Simulation summary

Within BLYP, scheelite-type lead tungsten oxide (I4₁/a, #88) is found to have a formation energy per atom of -2.10 eV/atom. In the lab, it shows a formation enthalpy of -1121 kJ/mol (298 K, Kubaschewski's thermochemical tables).

RbKTiO3 (P21/m) was studied in DFT-r2SCAN, where its formation energy per atom equals -2.64 eV/atom.

Within r2SCAN+U, orthorhombic Fe₅CaO₇ (Cmcm, #63) is found to have a formation energy per atom of -1.82 eV/atom.

Within r2SCAN+U, monoclinic WTl₂F₇ (Cc, #9) is found to have a formation energy per atom of -2.51 eV/atom.